DFT results

When tetragonal PbThSe (P4/nmm) is calculated with GGA-PBEsol, the V/N is 26.6 A^3/atom.
When monoclinic Fe₃W₇N₁₂ (C2/m) is calculated with r²SCAN, the V/N is 10.3 A^3/atom.
When SrCO3 (P63mc) is calculated with r²SCAN, the V/N is 13.0 A^3/atom. In experiments on SrCO3 (Pnma), the volume is 12.76 Å³/atom (diffraction).
When wurtzite magnesium selenide (P6₃mc) is calculated with PET-OMat-S (machine-learned potential), the V/N is 27.0 A^3/atom.